formula; method; mean Gruneisen parameter at 300 K; thermal pressure at 300 K [MPa/K]; zero point swelling [% of volume]; volume at 300 K [Å³/atom]; measured
ThSi2-type YSi2; r2SCAN meta-GGA; 2.16; 4.2; 0.74; 19.53; YSi2 (P6/mmm): volume 17.53 Å³/atom (diffraction)